r²SCAN+U+rVV10 shifted to the HSE06 gap run on orthorhombic Cl2 O2 V1 Zr1 [Pmm2] finished: long-wavelength limit of the optical refractive index n_∞ = 2.03, ε_∞ = 4.13, index of refraction at 589 nm = 2.22, static electronic birefringence = 0.115, birefringence at 589 nm = 0.108, threshold energy for direct absorption of 1 per micrometer = 2.19 eV
DFT (r2SCAN) run on hexagonal Cs3 F3 Mo2 O6 [P6_3/mmc] finished: electron band mass = 28.00 mₑ
DFT (r2SCAN) run on Fe2C2N3H3F5 [C2/c] finished: modulus of elasticity in shear = 26.3 GPa, elastic modulus (E) = 69.0 GPa, Poisson's ratio ν = 0.31, density ρ = 2.85 g/cm^3, bulk modulus of elasticity = 59.7 GPa, universal anisotropy index A^U = 0.68
r²SCAN+U+rVV10 run on HgTiCl3 [P-1] finished: m_e* at 9° from a = 5.6 mₑ, effective mass of electrons at an angle of 11° to the normal of the ab plane = 23 mₑ, electron effective mass at 18° from the normal to the ac plane = 40 mₑ
DFT (r2SCAN) run on orthorhombic O6 Rb2 Si2 Zn1 [C222_1] finished: nearest-neighbour Si–O distance = 1.61 angstrom, nearest-neighbour Zn–O distance = 1.93 angstrom, nearest-neighbour Rb–O distance = 2.92 angstrom
DFT (r2SCAN) run on tetragonal As1 Cu1 Pd1 Sb1 Sr1 [P4/nmm], Mössbauer hyperfine parameters of 121Sb finished: Sb Mössbauer isomer shift with respect to InSb = 1.34 mm/s, quadrupole coupling eQV_zz at the Sb site = -0.41 mm/s
r²SCAN+U run on tetragonal La1 Mo2 O8 Sr1 [I-4], for T = 300 K finished: phonon thermal conductivity (κ_ph) = 3.1 W/(m·K), isotopically pure κ_ph = 3.1 W/(m·K), phonon thermal conductivity for a grain size of 100 nm = 2.4 W/(m·K), lattice contribution to the thermal diffusivity = 1.4 mm²/s, C_V per unit volume = 2.24 MJ/(m³ K), anharmonic phonon linewidth as a percentage of phonon frequency (weighted by heat capacity) = 2.4
DFT (PBEsol) run on Co [P4132], -4.5% biaxial strain in the (110) plane finished: density ρ = 9.662 g/cm^3, average nearest-neighbor distance = 2.269 angstrom, minimum distance from Co to its nearest neighbors = 2.186 angstrom, longest Co bond length in the first coordination shell = 2.670 angstrom, relative change in the (110) interplanar spacing = 4.762 % [experiment: unstrained Co (α, hcp, P63/mmc): density 8.9 g/cm³ (293 K)]
DFT (r2SCAN) run on hexagonal Al3 Cs1 O21 Se8 [P-62c] finished: mean Bader effective charge Q_B of Cs = 0.93 e, mean Bader effective charge Q_B of Al = 2.61 e, mean Bader effective charge Q_B of Se = 2.10 e, mean Bader effective charge Q_B of O = -1.22 e
SOGGA run on tetragonal Mg1 Te1 [P4_2/mnm] finished: mean atomic volume = 35 Å3/atom [experiment: Mg1 Te1 (P63mc): volume 33.00 Å³/atom (diffraction)]
DFT (r2SCAN) run on cubic Co1 Cu7 [Fm-3m] finished: density of states at the Fermi energy = 0.31 per eV per atom
DFT (r2SCAN) run on monoclinic Ag1 Au2 Zn4 [P2_1/m] finished: real part ε_1 of the complex permittivity for 633 nm light = -22, imaginary part of the relative permittivity at 633 nm = 30